{"compound": "SCGO (SrGa3Cr9O19)", "method": "HSE06 hybrid DFT", "theoretical electronic band gap [eV]": 3.73}
{"compound": "BaSr2Mg", "space_group": "P4mm", "method": "WC", "theoretical electronic band gap [eV]": 0.00}
{"compound": "Mg2CdZn2O5", "space_group": "No. 166", "system": "under uniaxial strain of -0.75% in the [1-100] direction", "method": "HSE06 hybrid DFT", "theoretical electronic band gap [eV]": 3.15}
{"compound": "BiInS3", "space_group": "No. 11", "system": "-1.6% biaxial strain parallel to (010)", "method": "DD-RSH-CAM", "theoretical electronic band gap [eV]": 1.99, "observed": "BiInS3 (Pnma): band gap = 1.3 eV (film, 500 nm, optical absorption)"}
{"compound": "DyGa", "space_group": "No. 63", "method": "r2SCAN meta-GGA", "remark": "4f levels left out", "theoretical electronic band gap [eV]": 0.00}
{"compound": "strontium zirconate", "space_group": "No. 99", "method": "HSE06 hybrid DFT", "theoretical electronic band gap [eV]": 4.90}
{"compound": "Ca5VO6", "space_group": "No. 12", "method": "GW (G0W0 from r2SCAN)", "theoretical electronic band gap [eV]": 3.27}
{"compound": "Rb5US6", "space_group": "No. 12", "method": "HSE06 hybrid DFT", "theoretical electronic band gap [eV]": 0.19}
{"compound": "Ca2Zn5Si3", "space_group": "P4mm", "method": "r2SCAN meta-GGA", "theoretical electronic band gap [eV]": 0.00}
{"compound": "C6H8Cl6Cu2N4", "space_group": "No. 2", "system": "under biaxial strain of -2.4% in the (001) plane, other dimensions fixed", "method": "PBEsol+DMFT", "remark": "not the ground state", "theoretical electronic band gap [eV]": 0.00}
{"compound": "Cs2TeI6", "space_group": "Fm-3m", "system": "on the r2SCAN+rVV10 structure", "method": "DD-r2SCANH with spin-orbit coupling", "theoretical electronic band gap [eV]": 2.01, "observed": "optical gap = 1.52 eV (optical)"}
{"compound": "AgRhIrO6", "space_group": "P-31c", "method": "HSE06 hybrid DFT", "theoretical electronic band gap [eV]": 0.00}
{"compound": "GaAl3P2Sb2", "space_group": "No. 38", "method": "HISS", "theoretical electronic band gap [eV]": 1.42}
{"compound": "AgSc(SeO4)2", "space_group": "No. 12", "method": "HSE06 hybrid DFT", "theoretical electronic band gap [eV]": 3.97}
{"compound": "ScGa2Al3", "space_group": "No. 115", "method": "HSE06 hybrid DFT", "theoretical electronic band gap [eV]": 0.00}
{"compound": "(110)-oriented NbMoCr2C2 surface", "space_group": "No. 99", "system": "4.3-Å-thick slab", "method": "TM", "theoretical electronic band gap [eV]": 0.00}
{"compound": "UAu2", "space_group": "Cmmm", "method": "DFT-LDA", "theoretical electronic band gap [eV]": 0.00}
{"compound": "Zr2N2Te", "space_group": "No. 164", "method": "DFT (PBEsol)", "theoretical electronic band gap [eV]": 0.00}
{"compound": "orthorhombic Gd2TiO5", "method": "HSE06 hybrid DFT", "theoretical electronic band gap [eV]": 5.14}
{"compound": "GeSe2", "space_group": "C2221", "method": "HSE06 hybrid DFT", "theoretical electronic band gap [eV]": 2.09, "observed": "GeSe2 (amorphous): optical gap = 2.24 eV (298 K, approximate)"}
{"compound": "Sm3BiO6", "space_group": "No. 148", "method": "HSE06 hybrid DFT", "remark": "4f levels left out", "theoretical electronic band gap [eV]": 3.82}
{"compound": "Ta5V5Ru2", "space_group": "No. 51", "system": "superlattice with a 2 + 2 repeat", "method": "DFT (PBEsol)", "theoretical electronic band gap [eV]": 0.00}
{"compound": "PbThCl6", "space_group": "No. 148", "method": "r2SCAN+rVV10", "theoretical electronic band gap [eV]": 4.46}
{"compound": "Ca3MgTeSe3", "space_group": "P4/mmm", "method": "HSE06 with spin-orbit coupling", "theoretical electronic band gap [eV]": 2.22}